First-principles data

Compound  Symmetry  System  experimental value  Functional  Atomic volume [A^3/atom]
Nb1 Ni3  Pmmn, No. 59  uniaxially strained by -1% along [100]  unstrained Nb1 Ni3 (Pmmn): volume = 12.44 Å³/atom (diffraction)  r2SCAN  12.0